Mg2Cd3TeS4 (I-4m2), F on Te's site by r²SCAN+rVV10 with HSE06 band edges => number of unpaired spins in charge state +1 0.00, number of unpaired spins in charge state 0 1, number of unpaired spins in charge state -1 0.00
Ag2AlAsS4 (P1, #1), +2.4% biaxial strain in the (001) plane, other dimensions held by hybrid DFT (HSE06) => theoretical minimum direct band gap 2.296 eV
InBSb2 (P-4m2, #115), +1% uniaxial strain along [100] by TM => density of states within about 0.2 eV of the Fermi energy 0.138 states/eV per atom, ΔE vs. the undeformed cell 0.284 meV per atom, uniaxial stress (+ tensile, − compressive) 0.411 GPa
grossite (CaAl4O7), (20-1)-oriented surface, terminated by Al over 2 O, from the bulk band edges by DFT (r2SCAN) => surface EA 1.99 eV
Lu4Zr3O12 (P-1, #2) by hybrid DFT (HSE06) => theoretical minimum direct energy gap 5.91 eV, bandgap calculated with spin–orbit coupling (SOC) 5.88 eV, theoretical direct band gap with SOC 5.89 eV
GaCrTi3Se8 (R3m) by hybrid DFT (HSE06) => theoretical band gap Eg 1.02 eV
NaScCl4 (Pbcn), holes by HSE06 + spin-orbit coupling (remark: The holes are so heavy that they may hop rather than move in bands, which the calculation assumes) => absolute Seebeck coefficient S(T = 600 K) at doping level N = 1e+18 cm⁻³ 775 μV K⁻¹, absolute Seebeck coefficient S(T = 600 K) at doping level N = 1e+19 cm⁻³ 576 μV K⁻¹, absolute Seebeck coefficient S(T = 600 K) at doping level N = 1e+20 cm⁻³ 379 μV K⁻¹, absolute Seebeck coefficient S(T = 600 K) at doping level N = 1e+21 cm⁻³ 189 μV K⁻¹
film of Ir(111) on rhombohedral perovskite-structured LaAlO3(10−10) by r²SCAN+rVV10 => interfacial distance 1.98 angstrom
Ag2Ga2TeS3 (C2, #5), F-on-Te substitution (FTe) by r²SCAN with HSE06 band edges => (+/-) CTL above the VBM 1.44 eV, (+/-) CTL below the CBM 0.48 eV
GdSc22AlTe12S24 (Pm, #6) by r²SCAN+rVV10 => V/N 24.9 Å3/atom
Ti2N (Cmcm), (001) surface, another cut by DFT (PBEsol) => work function φ 3.83 eV
MgMnP2O7 (C2, #5) by r²SCAN+U => magnetic moment per atom 0.00 Bohr magnetons per atom
Heusler HfPd2Sn, -0.8% biaxial strain in the (001) plane by r²SCAN+D3(BJ)+SOC => density of states within about 0.2 eV of the Fermi energy 0.373 states/eV per atom, avg. Fermi velocity vF 5.508 10⁵ m/s, ΔE vs. the undeformed cell -0.293 meV per atom, average in-plane stress (tensile positive) 0.253 GPa
CdSe2O5 (C2/c) by r²SCAN shifted to the HSE06 gap => refractive index along c* at a wavelength of 589 nm 1.80, n (E ∥ b, λ = 589 nm) 2.00, RI at 589 nm (along a) 2.05
C8H20ClLiO8 (C2/c, #15) by r²SCAN+rVV10 => DOS effective mass md* of the conduction band 2.8 m_e, effective conduction band density of states (300 K) 1.2e+20 cm^-3, energy difference between the first and second conduction bands 0.17 eV, mh* 13 m_e, hole DOS mass mdh 13 m_e, effective density of states in the valence band at room temperature 1.2e+21 cm^-3
Ag3MnBr7 (Cm, #8) by r²SCAN+U+rVV10 => partial DOS of Ag 4d states at EF per eV and Ag atom 0.51, partial DOS of Mn 3d states at EF per eV and Mn atom 0.15, partial DOS of Br 4p states at EF per eV and Br atom 0.59
NbNiSi (Pnma) by DFT (r2SCAN) => root-mean-square displacement of niobium atoms along a at 298 K 0.055 angstrom, r.m.s. amplitude of vibration of niobium parallel to the b axis at 298 K 0.060 angstrom, u_rms,∥c(Nb, 298 K) 0.057 angstrom, root-mean-square displacement of nickel atoms along a at 298 K 0.071 angstrom, r.m.s. amplitude of vibration of nickel parallel to the b axis at 298 K 0.067 angstrom, u_rms,∥c(Ni, 298 K) 0.064 angstrom
BeZnSi2As4 (P1, #1) by hybrid DFT (HSE06) => mass density 4.427 g/cm3, mean NN distance 2.313 angstrom, unit-cell edge length a 6.640 angstrom, b lattice parameter 6.643 angstrom, cell length c 12.22 angstrom
CoAsS (P213) by DFT (r2SCAN) => V/N 14.3 Å3/atom; vs expt.: CoAsS (Pca21): volume 14.51 Å³/atom (diffraction)
Mg4IrCu3 (P4/mmm) by DFT (r2SCAN) (remark: metallic, and in good metals electrons carry most of the heat) => electron thermal conductivity ke at room temperature (WF law) 82 W m-1 K-1, ratio of bulk to shear moduli (K/G) 2.79, longitudinal wave speed cL 4.55 km s⁻¹, shear wave velocity 2.24 km s⁻¹, Debye sound velocity vD 2.51 km s⁻¹, Debye temperature TD 303 K, minimum lattice thermal conductivity 0.82 W m-1 K-1
MgPt2In (I4/mmm), +1.5% biaxial strain in the (001) plane by DFT (r2SCAN) => frequency of the lowest Γ-point optical mode (negative values denote imaginary frequencies) 74.68 cm-1
Ca8MgRh2 (C2/m) by DFT (r2SCAN) => unscreened Drude ħω_p 2.73 eV, lowest unscreened intraband plasma energy over electric-field directions 2.60 eV, energy of the lowest plasmon mode 8.86 eV, localised surface plasmon Q factor (−ε1/ε2) for 633 nm light 0.66, opaque-surface solar absorptance α_sol 37 %, T_vis of a 10 nm film 46 %
Y2Pd6P3 (P-62m, #189) by DFT (r2SCAN) => V/N 17.1 Å3/atom
tetragonal InGaAs2(100) [zincblende (110)]/cubic Bi2Sn2O7(110) junction by r²SCAN+rVV10 with HSE06 band edges => hole barrier from InGaAs2 into Bi2Sn2O7 1.78 eV, electron barrier from Bi2Sn2O7 into InGaAs2 -1.17 eV